crystal, symmetry, system, experiment, method, remark, result
Sr₂Au₃As, Fmmm, -, -, r2SCAN, -, DOS at EF 0.31 per eV per atom
KHIBr, P6₃mc, -, -, r2SCAN, -, crystallographic density Dx 2.488 g/cm3; avg. NN distance rNN 2.155 Å; lattice parameter a 5.299 Å; c lattice constant 13.55 Å; average Br nearest-neighbor distance 1.631 Å; average I nearest-neighbor distance 1.986 Å
Ba₂MnTeO₆, P4/mmm, "P4/mmm ordering, 33% unlike pairs", "Ba2MnTeO6 (Fm-3m): ordered moment = 4.34 μB (for Mn, 2.1 K, neutron powder diffraction)", r2SCAN, -, electronic DOS in a window of about ±0.4 eV centered on the Fermi energy 0.101 states/eV per atom; spin polarization P close to the Fermi level 34.30 %; maximum local spin moment 3.679 μB; total energy with respect to the Fm-3m-ordered phase 85.95 meV atom⁻¹
TlBr₂Cl, Pnna, -, -, r²SCAN+SOC, -, r²SCAN bandgap including SOC 1.52 eV
Na₅US₅, C2/m, -, -, r2SCAN, -, average Na Bader charge 0.86 e; average U Bader charge 2.21 e; average S Bader charge -1.30 e
CoSi(100)/Ge(100) interface, -, -, -, r²SCAN+rVV10 with HSE06 band edges, this method failed a lab check: a barrier's change between two metals on one substrate, n-type Schottky barrier 0.71 eV; p-type Schottky barrier -0.04 eV
Y₂CuIn, P4/mmm, -, -, BLYP, doubtful: it includes the strain energy of another functional's geometry, ΔEf -0.36 eV/atom
ScAu₅, P-62m, -, -, r2SCAN, -, unscreened plasma frequency 5.51 eV; rms electron group velocity at EF 5.95 ×10⁵ m/s; resistivity–mean free path product (ρλ) 12.2 ×10⁻¹⁶ Ω m²; lowest Drude plasma frequency 4.80 eV; maximum plasma energy ħω_p 6.72 eV; best-axis ρλ 9.42 ×10⁻¹⁶ Ω m²
fluorcaphite (SrCa₄(PO₄)₃F), -, -, -, r2SCAN, -, distance to the convex hull 4 meV atom⁻¹; atomization energy per atom 5.89 eV/atom; crystallographic density Dx 3.43 g/cm3
TbTmS₄, Cm, -, -, r2SCAN, 4f levels left out, distance to the convex hull 8 meV atom⁻¹; crystallographic density Dx 5.60 g/cm3
RhPd₁₄Ga, Amm2, -, -, r2SCAN, -, principal EFG component Vzz at the Rh site 3.58 ×10²¹ V/m²; quadrupole asymmetry parameter for rhodium 0.73; principal EFG component Vzz at the Ga site 1.47 ×10²¹ V/m²; quadrupole asymmetry parameter for gallium 0.13; magnitude of CQ(Ga) 6.06 MHz; highest Ga NQR frequency 3.04 MHz
InTiIrO₅, P3m1, -, -, r²SCAN+U, -, crystallographic density Dx 7.66 g/cm3; decomposition energy (negative if stable) 282 meV atom⁻¹; DOS at EF 0.29 per eV per atom
Ca₂Sn₃O₈, C2/m, holes, -, r²SCAN+SOC, "The holes are so heavy that they may hop rather than move in bands, which the calculation assumes", peak τ-scaled power factor σS²/τ at room temperature 15 ×10¹⁰ W/(m K² s); peak τ-scaled power factor σS²/τ at 600 K 21 ×10¹⁰ W/(m K² s); peak τ-scaled power factor σS²/τ at 900 K 23 ×10¹⁰ W/(m K² s)
K₂NaLaF₆, P2₁/c, -, -, r2SCAN, -, 2p orbital population per F atom (occupied states) 5.7; mean energy of the filled fluorine 2p states measured from the valence band edge -0.68 eV
La₄MnOS₆, P6₃mc, -, -, optPBE-vdW, not the ground state, maximum local spin moment 4.180 μB
NiCr₂Se₄, C2/m, -, -, r2SCAN, -, mh* (∥ b) 0.59 m_e; hole effective mass mh* normal to the (001) plane 0.63 m_e; hole effective mass along [100] 2.5 m_e
CrPd₁₂Ag₃, P4/mmm, -, -, r2SCAN, -, average Cr Bader charge 1.05 e; average Pd Bader charge -0.13 e; average Ag Bader charge 0.16 e
WMo₂Te₄Se₂, P3m1, -, -, r²SCAN+rVV10, -, average volume per atom 24.6 Å³/atom
Mg₂Pt₂Ge, C2/c, -, -, r2SCAN, -, ε′(633 nm) -2.8; imaginary dielectric function ε2(633 nm) 18
Sr₂CaS₃, P-3m1, absolute temperature 600 K, -, r²SCAN+rVV10, -, phonon thermal conductivity (κph) 3.9 W/m·K; lattice thermal conductivity κl in the absence of isotopic disorder 3.9 W/m·K; κph with boundary scattering for 100 nm grains 2.8 W/m·K; phonon thermal diffusivity 2.5 mm²/s; constant-volume volumetric heat capacity ρc_v 1.58 MJ/(m³ K); specific-heat-weighted anharmonic phonon linewidth in percent of frequency 2.4
Na₂Rh₂SnO₆, C2/m, -, -, r2SCAN, -, 2p orbital population per O atom (occupied states) 5.0; mean energy of the filled oxygen 2p states measured from the valence band edge -3.95 eV
huntite-type PrGa₃(BO₃)₄, -, -, -, r2SCAN, -, average volume per atom 9.8 Å³/atom
CaMgS₂, R-3m, holes, -, HSE06+SOC, -, peak τ-scaled power factor σS²/τ at room temperature 9.5 ×10¹⁰ W/(m K² s); peak τ-scaled power factor σS²/τ at 600 K 29 ×10¹⁰ W/(m K² s); peak τ-scaled power factor σS²/τ at 900 K 51 ×10¹⁰ W/(m K² s)
NbMo₅, Cmmm, -, -, optB88-vdW, -, average volume per atom 16.3 Å³/atom